Computed values

PET-OMat-S+D3(BJ) (machine-learned potential) predicts that ordered In₀.₅Ga₀.₅S (Cm, #8) (remark: doubtful: it relaxed to a cell whose proportions differ from the given one's by over 8%) has a lowest Γ-point phonon frequency excluding acoustic modes (imaginary reported as negative) of 81.14 cm⁻¹.

DFT-r2SCAN predicts that AgPdAs2O7 (C2) (remark: has imaginary modes; without LO-TO splitting) has a highest optical phonon frequency at Γ of 838 cm⁻¹.

DFT-r2SCAN gives Pd₅Au₂Te (I4/mmm, #139) a C11 of 190 GPa, a C12 of 129 GPa, a C13 of 153 GPa, a C33 of 174 GPa, a C44 of 52.0 GPa and a C66 of 23.0 GPa.

DFT-r2SCAN gives GdGeSbO6 (P312) a shortest Ge–O distance of 1.90 Å, a shortest Sb–O distance of 1.98 Å and a shortest Gd–O distance of 2.35 Å.

DFT-r2SCAN gives Pt₃Ge₂ (Cmcm, #63) an interband part of Im ε(ω) at a photon energy of 0.5 eV of 46, an interband part of Im ε(ω) at a photon energy of 0.75 eV of 25, an interband part of Im ε(ω) at a photon energy of 1 eV of 24, an interband part of Im ε(ω) at a photon energy of 1.25 eV of 25, an interband part of Im ε(ω) at a photon energy of 1.5 eV of 21 and an interband part of Im ε(ω) at a photon energy of 2 eV of 18.

DFT-r2SCAN gives Nb₆Cr₂Sn (Imm2, #44) (biaxial ε∥ = +1.5%, (001) plane) a longest center-to-vertex distance in the Nb coordination polyhedron of 3.392 Å and a strain perpendicular to the (001) plane of -1.431 %.

DFT-r2SCAN gives BaEr₂Si₃O₁₀ (P2₁/m, #11) a volume per atom of 13 Å3/atom. As measured, it has a volume of 13.44 Å³/atom (diffraction).

DFT-r2SCAN predicts that CoRuAl₂ (Fm3̄m, #225) has a shear modulus of elasticity of 128 GPa, a modulus of elasticity of 311 GPa, a Poisson's ratio of 0.22, a theoretical density of 7.17 g/cm³, a bulk modulus of 184 GPa and a universal anisotropic index of 0.04.

DFT-r2SCAN gives Sr₃SnGe₃ (Cmcm, #63) a CIE L* of 75, a CIE 1976 a* coordinate of -1, a b* of -1 and a metric chroma C*ab of 2.

r2SCAN with the gap of HSE06, with independent particles predicts that KGaTe2 (I-42d) has a largest principal refractive index at 1550 nm of 2.59.

PBE0 predicts that B1 ytterbium telluride has a unit cell dimension a of 6.400 Å. Experimentally, YbTe (Fm-3m) has a = 6.375 Å (rock salt).

r2SCAN+rVV10 predicts that a neutral S vacancy (V_S) in ordered InSe₀.₇₅S₀.₂₅ (Pm, #6) (32-atom simulation cell, with respect to the elemental phases) (remark: doubtful: it includes the strain energy of another functional's geometry) has an energy of formation of 2.8 eV.